Calculated properties

Zr2TaFe8Al [R3m, No. 160] by DFT-r2SCAN => μ_0M_s 1.07 T, spin polarisation P(EF) -3 %
RhIr4 [I4/m, No. 87] by DFT-r2SCAN => colour parameter L* 90, a* value 1, color parameter b* -1, CIELAB chroma 1
Y2Ni3PdSi4 [P-4m2] by DFT-r2SCAN => N(EF) 0.46 per eV per atom
V5Co [Cmmm, No. 65] by DFT-r2SCAN => ε1 at 633 nm -3.8, ε″(633 nm) 29
perchloronaphthalene (C10Cl8) [P2_1/c, No. 14], point defect V_Cl, defect on 4e at 0.25, 0.57, 0.26, at the chemical potentials of the phases the host would decompose to by r²SCAN+rVV10 with HSE06 band edges => E_form at the VBM (q = 0) 2.15 eV, E_form at the VBM (q = -1) 4.37 eV
Th4BS3 [Cmmm] by DFT-r2SCAN => density ρ 9.16 g/cm3, energy relative to competing phases 3 meV/atom, E_coh 6.51 eV atom⁻¹, DOS at the Fermi level 0.53 per eV per atom
SnS2/BiTeBr heterobilayer by r²SCAN+rVV10 => interlayer binding energy 10.51 meV/Å^2, vdW gap width 3.417 Å
L12 TiPt3 [Pm-3m], neutral Pt vacancy by r²SCAN with the RPA's correction => RPA-corrected platinum vacancy formation energy 2.22 eV
TiNiIrSn [I-4m2, No. 119], lattice fixed to that of TiIrRhSn by DFT-r2SCAN (remark: doubtful: the average over energy may be far from the value at the Fermi level itself, and can even change the other way) => D(E) averaged from about 0.2 eV below to about 0.2 eV above EF 0.260 states/eV per atom, mean Fermi speed 2.476 10⁵ m/s, degree of spin polarisation around EF 36.27 %
cubic Hf3N4 [I-43d], (100) surface, ending in half a plane of Hf over 2 N, from the bulk band edges by DFT-r2SCAN => surface electron affinity 2.4 eV
La3GaOS5 [Pnma] by DFT-r2SCAN => atomic volume 22 Å³ per atom [expt.: volume = 21.67 Å³/atom (diffraction)]
ZrS [P4/nmm] by GFN1-xTB (tight binding) => D(E) averaged from about 0.4 eV below to about 0.4 eV above EF 2.426 states/eV per atom
Ba2MgGa2P4 [C2/m, No. 12], point defect Ga_Mg by DFT-HSE06 => (1+/0) thermodynamic transition level above the valence band edge 0.90 eV, donor ionization energy (1+/0) 0.01 eV
InF3 [Pnma] by DFT-r2SCAN => bulk/shear modulus ratio 0.83, speed of longitudinal sound waves 3.23 km/s, transverse acoustic velocity 2.20 km/s, average speed of sound 2.39 km/s, Debye characteristic temperature 286 K, minimum lattice contribution to the thermal conductivity 0.68 W/mK
Cu6Al [R-3] by DFT-r2SCAN => 400–700 nm absorption cross section per volume of a sphere in water in the small-particle limit 31 μm²/μm³, 700–1350 nm absorption cross section per volume of a sphere in water in the small-particle limit 1.4 μm²/μm³
C8H16Au2N8Zn [C2/m, No. 12] by r²SCAN+rVV10 => hole effective mass along [001] 0.16 m0, effective mass of holes normal to the (100) plane 9.9 m0, mh* (∥ b) 33 m0
YAuGa [C2/m, No. 12] by DFT-r2SCAN => occupation n_4d per Y atom 2.0, band center ε_4d − EF of occupied Y states -2.56 eV, occupation n_5d per Au atom 9.5, band center ε_5d − EF of occupied Au states -5.11 eV, occupation n_4s per Ga atom 1.2, band center ε_4s − EF of occupied Ga states -6.71 eV
In0.625Al0.375As0.9375P0.0625/In0.25Ga0.75As on InP(001) by HSE06 with spin–orbit coupling => electron barrier from the first layer into the second layer -0.301 eV, hole barrier from the first layer into the second layer -0.289 eV, computed band gap Eg of the first layer 1.199 eV, computed band gap Eg of the second layer 0.609 eV
SrCaGa2Si2 [P6_3/mmc, No. 194] by DFT-r2SCAN => phonon energy ħω below which 50% of the resistivity ρ(77 K) arises 7.1 meV
elemental selenium (Se) [C222_1, No. 20], CB electrons by r²SCAN with spin–orbit coupling => Seebeck coefficient (1e+18 cm⁻³ doping, 300 K) -588 μV K⁻¹, Seebeck coefficient (1e+19 cm⁻³ doping, 300 K) -393 μV K⁻¹, Seebeck coefficient (1e+20 cm⁻³ doping, 300 K) -220 μV K⁻¹, Seebeck coefficient (1e+21 cm⁻³ doping, 300 K) -88 μV K⁻¹
dhcp cobalt metal [P6_3/mmc, No. 194], ferromagnetic (11-20) planes stacked antiferromagnetically by DFT-PBEsol => atomic volume 10 Å³ per atom [expt.: Co (Fm-3m): volume = 11.13 Å³/atom (291 K, diffraction)]
thortveitite-type lutetium disilicate, point defect Mg_Lu by r²SCAN with HSE06 band edges (remark: further charges may be stable) => acceptor ionization energy (0/1-) 1.60 eV, (0/1-) thermodynamic transition level below the conduction band edge 4.94 eV
Ni2CoAl [I4/mmm, No. 139] by DFT-r2SCAN => ε1 at 633 nm -8.0, ε″(633 nm) 24
CaSb2O4 [C2/m, No. 12] by r²SCAN+rVV10 => convex hull distance ΔE_hull 16 meV/atom, E_coh 4.81 eV atom⁻¹, density ρ 5.04 g/cm3, ΔEf with SOC -2.053 eV atom⁻¹
Ba3SrC8 [C2] by DFT-HSE06 => length of lattice vector a 15.48 Å, lattice parameter b 4.631 Å, lattice parameter c 7.525 Å, density ρ 3.695 g/cm3, mean NN distance 1.798 Å, ∠(a, c) of the conventional cell 96.92 degrees
melt-quenched amorphous lanthanum-oxygen (40 at.% La and 60 at.% O), point defect Sr_La by DFT-HSE06 (remark: this method missed its lab check; a learned potential made the glass) => standard deviation over sites of the vertical charge transition level above the VBM, charge 0 to -1 0.17 eV
CaCu4As2 [R-3m, No. 166], under +2.4% shear between [11-20] and [1-100] by DFT-PBEsol => D(E) averaged from about 0.2 eV below to about 0.2 eV above EF 0.216 states/eV per atom, E_strained − E_unstrained 1.437 meV/atom, tangential stress 1.226 GPa
C5H7Cl2NO2 [P2_1/c, No. 14] by r²SCAN+rVV10 shifted to the HSE06 gap => real part of the refractive index for E ∥ b at 589 nm 1.67, refractive index (589 nm, 45° from c) 1.73, principal refractive index at 589 nm (30° from a) 1.95
La3PuO8 [Cmcm] by DFT-r2SCAN => computed min. direct gap 1.90 eV, computed SOC-corrected band gap 1.53 eV
FeVCl6 [C2/c] by r²SCAN+U+rVV10 => E_exf 12.4 meV/Å^2, E_exfoliation 50 meV/atom, monolayer IP 7.35 eV, single-layer electron affinity 5.97 eV
Na3InAs2 [P2_1/c, No. 14] by DFT-r2SCAN => convex hull distance ΔE_hull 0.0 meV/atom, E_coh 2.49 eV atom⁻¹, density ρ 3.89 g/cm3
Cd4SnSe5 [I4/mmm, No. 139], -2% uniaxial strain parallel to [110] by DFT-r2SCAN => D(E) averaged from about 0.2 eV below to about 0.2 eV above EF 0.138 states/eV per atom, E_strained − E_unstrained 2.779 meV/atom, stress along the uniaxial loading direction (positive for tension) -2.016 GPa